DFT results

According to DFT (r2SCAN), Cr2Ni6Pt (C2/m) has a nearest neighbours (Ni–Ni) of 2.43 Å, a nearest neighbours (Cr–Ni) of 2.44 Å and a nearest neighbours (Ni–Pt) of 2.55 Å.
At the r2SCAN+rVV10 level, 193Ir Mössbauer spectroscopy of Bi34Ir3Br37 (P1) shows a mean isomer shift against Ir metal of -0.16 mm/s.
At the DFT (r2SCAN) level, Sc4Co3Ag (P4/mmm) shows a shear modulus of 54.7 GPa, a Young's modulus of 137 GPa, a Poisson ratio of 0.26, a density of 5.78 g/cm³, a hydrostatic bulk modulus of 94.2 GPa and a universal anisotropy index of 0.04.
According to r2SCAN+rVV10, chloroform (Pnma) has a bulk over shear modulus of 1.75, a longitudinal sound speed of 2.90 km/s, a transverse sound speed of 1.65 km/s, a mean sound speed of 1.84 km/s, a Debye temperature of 204 K and a minimum lattice thermal conductivity of 0.48 W/(m K).
At the r2SCAN+U level, CaBiMnO5 (P21/c) shows an energy above hull of 112 meV/atom, a density of 5.07 g/cm³ and a formation energy with spin-orbit coupling of -1.893 eV/atom.
At the DFT (r2SCAN) level, Ca3YSn12 (P4/mmm) shows a permittivity at 633 nm (ε1) of -30 and a permittivity at 633 nm (ε2) of 22.
According to r2SCAN + SOC, hole transport in tantalum dioxide (I4_1/a) (remark: The undoped crystal's own electrons and holes change the coefficient by 10 μV/K or more up to 10¹⁸ per cm³ at 300 K, up to 10²⁰ at 600 K and up to 10²⁰ at 900 K, and the second set's often at heavier doping and lower temperature too. Those values, of which some even have their sign reversed, hang on the gap, and on giving electrons and holes the same relaxation time. r2SCAN usually makes a gap too narrow. HSE06 gives these bands a gap of 1.07 eV) has a Seebeck coefficient at 900 K (doping 1e+18 per cm³) of -240 μV/K, a Seebeck coefficient at 900 K (doping 1e+19 per cm³) of -224 μV/K, a Seebeck coefficient at 900 K (doping 1e+20 per cm³) of 13 μV/K and a Seebeck coefficient at 900 K (doping 1e+21 per cm³) of 213 μV/K.
At the DFT (r2SCAN) level, Ca4Zr3O10 (I4/mmm) (fixed Sr4Zr3O10 cell) shows a mean distance to the nearest neighbour of 2.200 Å and a mean distance from the Ca site to its first shell of neighbours of 2.897 Å.
According to DFT (PBEsol), CaHgI2 (R-3m) has a lowest optical phonon at the zone centre (negative if imaginary) of 19.08 cm⁻¹, a mean electronic relative permittivity of 4.180, a long-wavelength refractive index (mean over directions) of 2.044 and a birefringence (extraordinary less ordinary index) of 0.044.
At the r2SCAN + SOC level, hole transport in RuSbP (Pmn2_1) (remark: The undoped crystal's own electrons and holes change the coefficient by 10 μV/K or more up to 10¹⁸ per cm³ at 300 K, up to 10²⁰ at 600 K and up to 10²⁰ at 900 K, and the second set's often at heavier doping and lower temperature too. Those values hang on the gap, and on giving electrons and holes the same relaxation time. r2SCAN usually makes a gap too narrow. HSE06 gives these bands a gap of 0.61 eV) shows a highest power factor over relaxation time (with a coefficient of at least 100 microvolt per K, 300 K) of 8.1 ×10¹⁰ W/(m K² s).
According to r2SCAN+rVV10, RbCuThS3 (Cmcm) (at 300 K) has a lattice thermal conductivity of 1.8 W/(m K), an isotopically pure lattice thermal conductivity of 1.9 W/(m K), a lattice thermal conductivity in 100 nm grains of 1.4 W/(m K), a lattice thermal diffusivity of 1.2 mm²/s, an isochoric heat capacity of 1.51 MJ/(m³ K) and a heat capacity weighted anharmonic linewidth percent of frequency of 2.9.
At the DFT (r2SCAN) level, FrHg3F7 (C2/m) shows an electrons per atom (filled shells, Hg 5d) of 9.9, a band centre from the valence band top (filled shells, Hg 5d) of -3.94 eV, an electrons per atom (filled shells, F 2p) of 5.7 and a band centre from the valence band top (filled shells, F 2p) of -2.25 eV.
At the DFT (r2SCAN) level, LaZrAs2 (R-3m) shows a colour CIELAB (L*) of 68, a colour CIELAB (a*) of -3, a colour CIELAB (b*) of 2 and a colour CIELAB (C*) of 4.
At the r2SCAN+rVV10, corrected for spin-orbit coupling level, kesterite CZTS shows an energy of formation of -0.57 eV/atom. In experiments on Cu2ZnSnS4 (I-4), the formation enthalpy is -467.6 kJ/mol.
At the SevenNet-0 (machine-learned potential) level, CaLaFe4Si4 (P4/mmm) shows a shear modulus (Hill average) of 46.25 GPa, a Young's modulus (Hill average) of 121.8 GPa, an elastic constant C11 of 206.6 GPa, an elastic constant C12 of 93.09 GPa, an elastic constant C13 of 81.70 GPa and an elastic constant C33 of 118.3 GPa.
At the DFT (r2SCAN) level, ScZrCoZn (P4mm) ([001], [100] shear strain component = +3%) shows a computed band gap of 0.00 eV.
According to r2SCAN+U, MnZrO4 (P2/c) has a net moment of 0.00 μB/atom.
At the r2SCAN+D3(BJ) level, HfZrTi2Se2Te6 (Pm) (1/1 superlattice) shows an energy of formation of -1.03 eV/atom.
According to PET-OMAD-S (machine-learned potential), RbMgTeI (P3m1) has a lowest optical phonon at the zone centre (negative if imaginary) of 36.55 cm⁻¹, a mean lattice thermal conductivity at 300 K of 0.665 W/(m K), a lattice thermal conductivity across the c axis at 300 K of 0.677 W/(m K), a lattice thermal conductivity along the c axis at 300 K of 0.641 W/(m K) and a mean lattice thermal conductivity at 300 K with a single isotope of each element of 0.668 W/(m K).
At the DFT (r2SCAN) level, SrCo2Ga5 (Immm) shows a lowest optical phonon at the zone centre (negative if imaginary) of 22.72 cm⁻¹.
At the DFT (r2SCAN) level, Zr5Sn2Ge2 (Cmce) shows a resistivity times mean free path along worst axis of 39.3 ×10⁻¹⁶ Ω m².
According to DFT (PBEsol), MgAl2O4 spinel (Fd-3m) has an isotropic shear modulus of 98.0 GPa, an isotropic Young's modulus of 251 GPa, an isotropic Poisson's ratio of 0.280, an elastic constant C11 of 265 GPa, an elastic constant C12 of 152 GPa and an elastic constant C13 of 152 GPa. Measurements on it find a shear modulus of 108.2 GPa (300 K), a Young's modulus of 250 GPa (ceramic), a Poisson's ratio of 0.26 (spinel, ceramic, Raytran spinel), a C11 of 282.9 GPa (spinel, single crystal, MHz ultrasonics) and a C12 of 157 GPa (single crystal, 295 K, Brillouin scattering).
According to hybrid DFT (HSE06), ZnGeAsP (Cc) has a computed least direct gap of 1.68 eV.
At the DFT (r2SCAN) level, TiV5Mo4 (P4/mmm) shows a field gradient Vzz (Ti) of -0.89 ×10²¹ V/m², a field gradient's asymmetry (Ti) of 0.00, a quadrupole coupling size (Ti) of 5.30 MHz and a highest NQR line (Ti) of 1.14 MHz.
At the DFT (r2SCAN) level, ScPtGaGe (C2/m) shows a volume of 16.9 Å³/atom.
At the DFT (r2SCAN) level, TaNb2N3 (Immm) (P = 3 GPa) shows a computed band gap of 0.00 eV.
According to DFT (r2SCAN), Tm(SeO3)Cl (Pnma) (at T = 300 K) has a median speed (heat carriers along the best direction) of 2.1 km/s and a median lifetime (heat carriers along the best direction) of 6.5 ps.
At the r2SCAN+D3(BJ) level, C4H5N2O3P (P2_1/c) (P = 3 GPa) (remark: doubtful) shows a hole mass (harmonic mean over directions) of 2.397 m_e.
At the DFT (PBEsol) level, LuCuAs2 (P4/nmm) shows a computed band gap of 0.00 eV.
At the BEEF-vdW level, Co2PtPdCuSi (Pmm2) (3 + 3 superlattice) shows a computed band gap of 0.00 eV.
At the hybrid DFT (HSE06) level, ZrSnS3 (P2_1/m) shows a computed least direct gap of 0.81 eV, a computed band gap with spin-orbit coupling of 0.59 eV and a computed least direct gap with spin-orbit coupling of 0.81 eV. In experiments on ZrSnS3 (Pnma), the band gap is 1.16 eV (powder, optical measurement) and the band gap is 1.21 eV (powder, optical measurement).
According to DFT (r2SCAN), the (0001) facet of Mg2AuAl (P6_3/mmc) (outermost layer Mg, subsurface AuAl) has an outer atoms move out from slab middle (Mg) of -0.11 Å.